half-Heusler PtSbSc, neutral Pt on the Sc site (Pt_Sc), 24-atom host supercell, chemical potentials taken from the elemental phases by SevenNet-0 (machine-learned potential) → E_f 3.23 eV
GaMg (space group Cmcm) by linear response in PBEsol → λe-ph 0.42
cubic AlSb by HSE06 → calculated Eg 1.69 eV; vs lab value: band gap 1.63 eV (zincblende)
C2ErMn (space group Amm2), double counting: fixed, kelvin: 600 by PBEsol+DMFT at 600 K with a fixed double counting (remark: 4f levels left out) → relative DMFT spectral weight of the magnetic ions at the poorer gap edge (taken as 0 for no gap or a gap set by a wide band) 0.0 %
Ca2N (space group P-3m1) by r2SCAN+rVV10 → mass density 2.19 g/cm^3, signed distance to the hull of all other phases (positive above) -75 meV/atom, cohesion energy 4.00 eV per atom, total DOS at the Fermi energy 0.25 per eV per atom
Ru5TiW4 (space group P4/mmm), Ta substituting for W (Ta_W) (site 1 of 2), 25% Ta substitution by r2SCAN → near-Fermi-level density of states (DOS, window half-width ≈ 0.4 eV) 0.848 states/eV per atom
P2ThY (space group P4/mmm) by PBEsol → mass density 6.79 g/cm^3, total DOS at the Fermi energy 0.35 per eV per atom
In4SSeTe2 (space group P3m1), ε_biax = -1% in the (0001) plane by PBE+D3(BJ) → lowest zone-centre optic mode frequency (negative when imaginary) 17.51 cm^-1
vacancy-ordered double perovskite Cs2I6Pd, gap: HSE06, wavelength: 589, thickness: 500 by an independent-particle absorption spectrum (r2SCAN, shifted to HSE06's gap) → calculated absorption onset offset E_onset − Eg 0.60 eV, difference in optical absorption threshold between polarizations 0.00 eV, absorption coefficient at 589 nm 45.80 per μm, photovoltaic efficiency limit for an absorber thickness of 500 nm 14.1 %
AgCuRuTi (space group I-4m2) by PBE → average volume per atom 14.6 A^3/atom
6R-PbI2 (space group R-3m), sheet, 3 layers by PET-OMAD-S+D3(BJ) (machine-learned potential) → cleaving energy 0.35 J m-2
BeF4Li2 (space group Fd-3m) by evGW0 → calculated Eg 14.80 eV
As2Zn (space group I4_122) by r2SCAN → mass density 5.55 g/cm^3, cohesion energy 2.55 eV per atom; vs lab value: As2Zn (orthorhombic): density 5.08 g/cm³
AsKZn (space group P-6m2) by r2SCAN → mass density 3.76 g/cm^3, signed distance to the hull of all other phases (positive above) 9 meV/atom, cohesion energy 2.33 eV per atom
RbS2Sc (space group R-3m) by r2SCAN+rVV10 → mass density 3.37 g/cm^3, signed distance to the hull of all other phases (positive above) -60 meV/atom, cohesion energy 4.82 eV per atom
PbNbSe2 (space group P63/mmc) by r2SCAN → total magnetic moment per atom 0.00 Bohr magnetons per atom
La2C3 (space group C2/m) by anisotropic Eliashberg theory in PBEsol → superconducting transition temperature from anisotropic Eliashberg theory 5.4 K; vs lab value: La2C3 (I-43d): superconducting temperature 13.4 K (roughly, with about 2% of the carbon missing, from the heat capacity, on a polycrystal)
BaIn8 (space group P4/mmm) by r2SCAN → mass density 6.74 g/cm^3, signed distance to the hull of all other phases (positive above) 83 meV/atom, cohesion energy 2.57 eV per atom, total DOS at the Fermi energy 0.57 per eV per atom
KNbO3 (space group Amm2) by r2SCAN+rVV10 → total magnetic moment per atom 0.00 Bohr magnetons per atom
LiN3Zn4 (space group P3m1) by r2SCAN → mass density 5.62 g/cm^3, signed distance to the hull of all other phases (positive above) 38 meV/atom, cohesion energy 2.86 eV per atom
Li3Si (space group R-3m) by PBE → mass density 1.40 g/cm^3, signed distance to the hull of all other phases (positive above) 0 meV/atom, cohesion energy 2.61 eV per atom, total DOS at the Fermi energy 0.15 per eV per atom
BiCdHSr (space group P3m1) by r2SCAN → average volume per atom 25.2 A^3/atom
HfN4TiZr2 (space group I-4m2) by PBEsol → lowest zone-centre optic mode frequency (negative when imaginary) 150.9 cm^-1, phonon-limited basal-plane resistivity at 300 K 18.47 micro-ohm cm, c-axis electron-phonon resistivity at 300 K 19.04 micro-ohm cm, electron-phonon coupling strength λ 0.836, electron mean free path (EMFP) at 300 K 3.911 nm
Ba2NCl (space group R-3m) by r2SCAN, of the electrons alone → linear birefringence 0.160, refractive index 2.175